According to DFT (r2SCAN), Mn9CoZn2N12 (P3m1) has a maximum on-site magnetic moment of 2.80 μB, a magnetization of 0.34 T and an absolute value of the spin polarization at EF of 34 %.

According to r2SCANh, RuFe2V2Te (I4/mmm) (remark: the magnetic order is undecided) has a maximum on-site magnetic moment of 2.88 μB and a magnetization of 0.22 T.

According to DFT (r2SCAN), FeCoNiCuSr2N4 (I4/mmm) has a maximum on-site magnetic moment of 2.99 μB, a magnetization of 0.00 T, an absolute value of the spin polarization at EF of 0.00 % and an E(lowest non-FM order) − E(FM) of -12 meV per magnetic atom.

At the DFT (r2SCAN) level, cubic Laves phase Co2Y (Fd-3m) shows a maximum on-site magnetic moment of 1.47 μB, a magnetization of 0.50 T, an absolute value of the spin polarization at EF of 75 % and an E(lowest non-FM order) − E(FM) of 35 meV per magnetic atom. When Co2Y (amorphous) is measured, the saturation moment per atom is 1.07 μB (per Co atom, extrapolated to 0 K).

At the DFT (r2SCAN) level, Mn2LaGe2 (I4/mmm) shows a maximum on-site magnetic moment of 3.72 μB, a magnetization of 0.00 T, an absolute value of the spin polarization at EF of 0.00 % and an E(lowest non-FM order) − E(FM) of -113 meV per magnetic atom. As measured, it has an ordered moment of 3.13 μB (ThCr2Si2-type tetragonal, for Mn, 28 K, powder neutron diffraction) and a saturation moment per atom of 0.6 μB (ThCr2Si2 type, powder, 4.2 K, at 20 kOe, Faraday method).

At the DFT (r2SCAN) level, Cu5MgO8 (P21/c) shows a maximum on-site magnetic moment of 0.61 μB, a magnetization of 0.00 T and an E(lowest non-FM order) − E(FM) of -4 meV per magnetic atom.

At the DFT (r2SCAN) level, Mn2Pt3S6 (R-3m) shows a maximum on-site magnetic moment of 3.99 μB, a magnetization of 0.39 T, an absolute value of the spin polarization at EF of 90 % and an E(lowest non-FM order) − E(FM) of 118 meV per magnetic atom.

According to DFT (r2SCAN), AlMgSc3 (Cmcm) has a maximum on-site magnetic moment of 0.39 μB, a magnetization of 0.10 T and an absolute value of the spin polarization at EF of 1 %.

At the r2SCAN+U level, MoGaZnO4 (R3m) shows a maximum on-site magnetic moment of 1.81 μB, a magnetization of 0.00 T and an E(lowest non-FM order) − E(FM) of -25 meV per magnetic atom.

According to r2SCAN+U, V7Nb7NiAsO32 (P1) (remark: the magnetic order is undecided) has a maximum on-site magnetic moment of 1.67 μB, a magnetization of 0.16 T and an E(lowest non-FM order) − E(FM) of -11 meV per magnetic atom.

According to r2SCAN+U, VMg2SbO6 (R3) has a maximum on-site magnetic moment of 1.53 μB, a magnetization of 0.00 T and an E(lowest non-FM order) − E(FM) of -2 meV per magnetic atom.

According to DFT (r2SCAN), InNbWN4 (P3) (remark: the magnetic order is undecided) has a maximum on-site magnetic moment of 0.10 μB, a magnetization of 0.00 T, an absolute value of the spin polarization at EF of 1 % and an E(lowest non-FM order) − E(FM) of 1 meV per magnetic atom.

At the r2SCAN+rVV10 level, CrInZn2S5 (Pc) (remark: the magnetic order is undecided) shows a maximum on-site magnetic moment of 2.87 μB, a magnetization of 0.19 T and an E(lowest non-FM order) − E(FM) of 0.0 meV per magnetic atom.

According to DFT (r2SCAN), MnRhAl (P4/mmm) has a maximum on-site magnetic moment of 3.83 μB, a magnetization of 0.00 T, an absolute value of the spin polarization at EF of 0.00 % and an E(lowest non-FM order) − E(FM) of -162 meV per magnetic atom.

At the DFT (r2SCAN) level, Fe4VZr (F-43m) shows a maximum on-site magnetic moment of 2.48 μB, a magnetization of 0.83 T and an absolute value of the spin polarization at EF of 30 %.

According to r2SCAN+U, copper metasilicate (CuSiO3) (Pmma) has a maximum on-site magnetic moment of 0.74 μB, a magnetization of 0.00 T and an E(lowest non-FM order) − E(FM) of -1.6 meV per magnetic atom.

According to r2SCAN+U, Ba4Sr4PbFe4Sn2O16Cl6 (P-4m2) has a maximum on-site magnetic moment of 3.83 μB, a magnetization of 0.00 T and an E(lowest non-FM order) − E(FM) of -172 meV per magnetic atom.

At the DFT (r2SCAN) level, KSbO3-type Ru3Bi3O11 (remark: the magnetic order is undecided) shows a maximum on-site magnetic moment of 0.71 μB, a magnetization of 0.04 T, an absolute value of the spin polarization at EF of 41 % and an E(lowest non-FM order) − E(FM) of -29 meV per magnetic atom.

At the r2SCAN+U level, MnMgP2O7 (C2) shows a maximum on-site magnetic moment of 4.24 μB, a magnetization of 0.00 T and an E(lowest non-FM order) − E(FM) of -1 meV per magnetic atom.

According to DFT (r2SCAN), CrSc3O6 (R-3) (remark: the magnetic order is undecided) has a maximum on-site magnetic moment of 2.43 μB, a magnetization of 0.00 T and an E(lowest non-FM order) − E(FM) of -1 meV per magnetic atom.

According to r2SCAN+rVV10, NbAsS5 (R3m) has a maximum on-site magnetic moment of 0.12 μB, a magnetization of 0.00 T, an absolute value of the spin polarization at EF of 5 % and an E(lowest non-FM order) − E(FM) of 18 meV per magnetic atom.

According to DFT (r2SCAN), Au4Hf5 (I4/mmm) (remark: the magnetic order is undecided) has a maximum on-site magnetic moment of 0.30 μB, a magnetization of 0.00 T, an absolute value of the spin polarization at EF of 0.00 % and an E(lowest non-FM order) − E(FM) of -2 meV per magnetic atom.

At the DFT (r2SCAN) level, Bi2Ti2EuO (P4/mmm) shows a maximum on-site magnetic moment of 6.95 μB, a magnetization of 0.00 T, an absolute value of the spin polarization at EF of 0.00 % and an E(lowest non-FM order) − E(FM) of -13 meV per magnetic atom.

At the DFT (r2SCAN) level, NiCoFe2 (F-43m) shows a maximum on-site magnetic moment of 2.95 μB, a magnetization of 2.14 T, an absolute value of the spin polarization at EF of 81 % and an E(lowest non-FM order) − E(FM) of 159 meV per magnetic atom.

According to hybrid DFT (HSE06), Fe3Ba2O7 (R3m) has a maximum on-site magnetic moment of 3.71 μB, a magnetization of 0.00 T and an E(lowest non-FM order) − E(FM) of -313 meV per magnetic atom.

At the DFT (r2SCAN) level, Nb12Li7O24 (P-1) (remark: the magnetic order is undecided) shows a maximum on-site magnetic moment of 0.17 μB, a magnetization of 0.06 T and an absolute value of the spin polarization at EF of 27 %.

At the hybrid DFT (HSE06) level, La2CuTiO6 (C2/c) shows a maximum on-site magnetic moment of 0.68 μB, a magnetization of 0.00 T and an E(lowest non-FM order) − E(FM) of -125 meV per magnetic atom.

At the DFT (r2SCAN) level, MgHfAl (P3) (remark: the magnetic order is undecided) shows a maximum on-site magnetic moment of 0.21 μB, a magnetization of 0.01 T and an absolute value of the spin polarization at EF of 3 %.

According to r2SCAN+rVV10, YZr2Te3 (P-6m2) (remark: the magnetic order is undecided) has a maximum on-site magnetic moment of 0.30 μB, a magnetization of 0.07 T, an absolute value of the spin polarization at EF of 46 % and an E(lowest non-FM order) − E(FM) of 0.0 meV per magnetic atom.

At the r2SCAN+U level, Cu2Y2O5 (P2_1/m) shows a maximum on-site magnetic moment of 0.62 μB, a magnetization of 0.00 T and an E(lowest non-FM order) − E(FM) of -35 meV per magnetic atom.

At the r2SCAN+rVV10 level, PtCd15Hg8Se16S8 (P1) shows a maximum on-site magnetic moment of 0.74 μB, a magnetization of 0.00 T and an E(lowest non-FM order) − E(FM) of -5 meV per magnetic atom.

According to r2SCAN+rVV10, V2Ni2CuLiO8 (C2/m) has a maximum on-site magnetic moment of 1.63 μB, a magnetization of 0.00 T and an E(lowest non-FM order) − E(FM) of -7 meV per magnetic atom.